DFT results

A15 Mo3Ge in Pm-3n, Au substituting for Mo, 1 in 24 by mBEEF -> electronic density of states near the Fermi level (within about 0.4 eV) 0.538 states/eV per atom
Pt14HfMg in P4/mmm by MGGAC -> electronic density of states near the Fermi level (within about 0.4 eV) 0.944 states/eV per atom
MnVSe5 in P21/m, at the lattice parameters of NbMnSe5 by hybrid DFT (HSE06) -> electronic density of states near the Fermi level (within about 0.4 eV) 0.181 states/eV per atom, spin polarisation near the Fermi level 88.01 %, maximum local spin moment 3.781 μB
PtLaGe2 in Cmcm by mBEEF -> electronic density of states near the Fermi level (within about 0.4 eV) 0.371 states/eV per atom
TiAlMo12 in P2/m by DFT (PBEsol) -> electronic density of states near the Fermi level (within about 0.4 eV) 0.618 states/eV per atom
Zn2SbV3O8 in R-3m by DFT (r2SCAN) (remark: not the ground state) -> electronic density of states near the Fermi level (within about 0.4 eV) 0.311 states/eV per atom, spin polarisation near the Fermi level 80.49 %, maximum local spin moment 1.794 μB
Pd3Mg2Sb in P-3m1 by DFT (PBEsol) -> electronic density of states near the Fermi level (within about 0.4 eV) 0.369 states/eV per atom
VHf2S3Se3 in P1 by r2SCAN+D3(BJ) -> electronic density of states near the Fermi level (within about 0.4 eV) 0.358 states/eV per atom, spin polarisation near the Fermi level 70.14 %, maximum local spin moment 1.428 μB
Al3Pd2U in P6/mmm by DFT (LDA) (remark: not the ground state) -> electronic density of states near the Fermi level (within about 0.4 eV) 1.402 states/eV per atom, spin polarisation near the Fermi level 62.19 %, maximum local spin moment 1.819 μB; vs lab value: ordered moment 0.85 μB (hexagonal, for U)
MnCo2Al in Fm-3m, Zn substituting for Co, 1 in 16 by DFT (r2SCAN) -> electronic density of states near the Fermi level (within about 0.4 eV) 0.561 states/eV per atom, spin polarisation near the Fermi level 26.34 %, total spin magnetic moment of the cell 35.44 μB, maximum local spin moment 3.052 μB
Zn5Sc6Si in Cmmm by HISS -> electronic density of states near the Fermi level (within about 0.4 eV) 0.442 states/eV per atom
Sr3Ru4Sn4 in I-43m by DFT (LDA) -> electronic density of states near the Fermi level (within about 0.4 eV) 0.681 states/eV per atom